With r2SCAN+rVV10, we obtain for a Pb-for-In substitution (site 1 of 2) in In2Al5As7 (space group R3m) (sublattice concentration 1/6) (remark: doubtful: it includes the strain energy of another functional's geometry) a substitution energy of 1.7 eV.
Calculations on Ag6MnCl12 (space group R-3) with r2SCAN+rVV10 (remark: the magnetic order is undecided) yield a net moment of 0.1 μB per atom.
With DFT (r2SCAN), we obtain for YRh6P4 (space group P-6) a states at the Fermi level per eV per atom of its element (Y 4d) of 0.34, a states at the Fermi level per eV per atom of its element (Rh 4d) of 0.49 and a states at the Fermi level per eV per atom of its element (P 3p) of 0.19.
With r2SCAN+U, we obtain for BiCoSnO5 (space group C2/c) a sizes of spin moments (with spin-orbit coupling, Co) of 2.83 μB.
Calculations on Ir3Pt5 (space group P4/mmm) with vdW-DF-C09 yield a volume of 15 Å³ per atom.
With DFT (LDA), we obtain for CsSrTlI6 (space group P312) a theoretical band gap of 0.9 eV.
With DFT (r2SCAN), we obtain for ZrNbAs (space group Pmmn) an absorption of a small sphere in water (400 to 700 nm) of 12 μm²/μm³ and an absorption of a small sphere in water (700 to 1350 nm) of 5.1 μm²/μm³.
With DFT (r2SCAN), we obtain for Zr4RhCu3 (space group R-3m) a states at the Fermi level per eV per atom of its element (Zr 4d) of 1.23, a states at the Fermi level per eV per atom of its element (Rh 4d) of 0.28 and a states at the Fermi level per eV per atom of its element (Cu 3d) of 0.21.
Calculations on CsGd(NH2)4 (space group Cc) with DFT (r2SCAN) yield a net moment of 0.0 μB per atom.
Calculations on Sr2GaPaO6 (space group P21/c) with r2SCAN shifted to the HSE06 gap yield a refractive index at 589 nm (at 14° from c) of 1.96, a refractive index at 589 nm (along b) of 1.96 and a refractive index at 589 nm (at 21° from a) of 1.97.
Calculations on CuInSn (space group P42/mmc) (on the lattice of AuInSn) with DFT (LDA) yield a density of states within about 0.2 eV of the Fermi level of 0.375 states/eV per atom.
Calculations on cubic BaFeO3 (space group Pm-3m) with hybrid DFT (HSE06) yield a theoretical band gap of 0.0 eV.
With DFT (r2SCAN), we obtain for HfTi2Nb2 (space group P21/m) a unscreened plasma energy of free electrons of 2.49 eV, a least unscreened plasma energy over polarisations of 2.22 eV, a lowest plasmon of 18.88 eV, a plasmonic quality −ε1/ε2 at 633 nm of 0.41, a sunlight absorbed by an opaque piece of 34 % and a daylight through a 10 nm film of 24 %.
Calculations on ScSb on ZnS(001) with DFT (r2SCAN) yield an interface energy of -0.01 J/m².
With DFT (r2SCAN), we obtain for K3Cu(CN)4 (space group R3c) an electron Frohlich coupling of 11.5 and a mean longitudinal polar phonon of 21 meV.
Calculations on a La-for-Zr substitution in monoclinic ZrO2 with hybrid DFT (HSE06) (remark: the host may rearrange around La_Zr(+1)) yield a transition level above valence band (+1/0) of 0.36 eV and a transition level below conduction band (+1/0) of 4.85 eV.
With r2SCAN+U, we obtain for Ba2La2CoW2O12 (space group R-3m) an electrons per atom (filled shells, Ba 5p) of 5.9, a band centre from the valence band top (filled shells, Ba 5p) of -11.85 eV, an electrons per atom (filled shells, La 5d) of 1.1, a band centre from the valence band top (filled shells, La 5d) of -3.71 eV, an electrons per atom (filled shells, La 4f) of 0.2 and a band centre from the valence band top (filled shells, La 4f) of -2.61 eV.
With DFT (r2SCAN), we obtain for Sr3ZnIn3 (space group C2/m) a bulk modulus of 33 GPa.
With r2SCAN+rVV10, we obtain for NiPt2Se6 (space group C2/m) a rms displacement along one axis at 0 K (Ni) of 0.040 Å, a rms displacement along one axis at 0 K (Pt) of 0.029 Å and a rms displacement along one axis at 0 K (Se) of 0.040 Å.
Calculations on AgMgIrF6 (space group P-31c) (at 300 K) with DFT (r2SCAN) yield a lattice thermal conductivity (a) of 2.4 W/(m K), a lattice thermal conductivity (b) of 2.4 W/(m K) and a lattice thermal conductivity (c) of 0.95 W/(m K).
Calculations on Na3TeF (space group Pm-3m) (+2.4% axial strain in the [111] direction) with r2SCAN+D4 yield a volume of 20 Å³ per atom.
With r2SCAN + spin-orbit coupling, we obtain for p-type conduction in Th2AlH4 (space group I4/mcm) (remark: The undoped crystal's own electrons and holes change the coefficient by 10 μV/K or more up to 10²¹ per cm³ at 300 K, up to 10²¹ at 600 K and up to 10²¹ at 900 K, and the second set's often at heavier doping and lower temperature too. Those values hang on the overlap, and on giving electrons and holes the same relaxation time. r2SCAN can close a real gap. HSE06 gives these bands no gap) a Seebeck coefficient at 300 K (doping 1e+18 per cm³) of 4 μV/K, a Seebeck coefficient at 300 K (doping 1e+19 per cm³) of 4 μV/K, a Seebeck coefficient at 300 K (doping 1e+20 per cm³) of 3 μV/K and a Seebeck coefficient at 300 K (doping 1e+21 per cm³) of 2 μV/K.
With r2SCAN0, we obtain for L10 FePt (space group P4/mmm) a volume of 14 Å³ per atom. Measurements on it find a volume of 13.70 Å³/atom (diffraction).
With DFT (r2SCAN), we obtain for Ti2AlN (space group R3m) a highest phonon energy of 77 meV.
Calculations on a H interstitial in scheelite SrWO4 (space group I41/a) with r2SCAN with HSE06 band edges yield a transition level above valence band (+1/-1) of 4.20 eV and a transition level below conduction band (+1/-1) of 1.84 eV.
With r2SCAN+rVV10, we obtain for C8H5CuN2O2 (space group P21/c) an energy above hull of 239 meV/atom, a cohesive energy of 5.33 eV/atom and a density of 2.23 g/cm³.
Calculations on HfZn2Al5 (space group C2/m) with DFT (r2SCAN) yield a unscreened plasma energy of free electrons of 5.02 eV, a least unscreened plasma energy over polarisations of 4.65 eV, a lowest plasmon of 15.83 eV, a plasmonic quality −ε1/ε2 at 633 nm of 0.05, a sunlight absorbed by an opaque piece of 34 % and a daylight through a 10 nm film of 11 %.
With evGW@r2SCAN, we obtain for C6H8Al2O4 (space group P-1) (-1% uniaxial strain along [001]) a theoretical smallest direct gap of 6.312 eV.
With r2SCAN+rVV10 with HSE06 band edges, we obtain for a H interstitial in alpha-GeTe a zero phonon line (electron capture at charge 0) of 0.49 eV, a relaxation energy (electron capture at charge 0) of 0.18 eV, a mean phonon energy (electron capture at charge 0) of 49 meV, a classical barrier to nonradiative capture (electron capture at charge 0) of 0.14 eV, an emission peak if radiative (electron capture at charge 0) of 0.31 eV and an emission width at 300 K (electron capture at charge 0) of 0.25 eV.
Calculations on LaRh2Zn3 (space group P6/mmm) with PBEsol+DMFT yield a largest lasting moment of a d shell in the paramagnet of 0.042 μB, a largest instantaneous moment of a d shell of 1.071 μB and a mass enhancement of the quasiparticles of 1.051.
With r2SCAN with HSE06 band edges, we obtain for a Cl-for-O substitution in cubic Zn2Ti3O8 (24e position (0.11, 0.14, 0.39), grown under conditions most conducive to this defect) (remark: further charges may be stable) a formation energy with Fermi level at valence band top (charge +1) of -2.16 eV and a formation energy with Fermi level at valence band top (charge 0) of 1.76 eV.
Calculations on W3MoSe6S2 (space group P3m1) with r2SCAN + spin-orbit coupling (remark: The undoped crystal's own electrons and holes change the coefficient by 10 μV/K or more up to 10¹⁸ per cm³ at 600 K and up to 10¹⁹ at 900 K, and the second set's often at heavier doping and lower temperature too. Those values, of which some even have their sign reversed, hang on the gap, and on giving electrons and holes the same relaxation time. r2SCAN usually makes a gap too narrow. HSE06 gives these bands a gap of 0.78 eV) yield a undoped conductivity over relaxation time (a, 300 K) of 6.7e-05 ×10¹⁸ per Ω m s, a undoped conductivity over relaxation time (a, 600 K) of 0.038 ×10¹⁸ per Ω m s and a undoped conductivity over relaxation time (a, 900 K) of 0.37 ×10¹⁸ per Ω m s.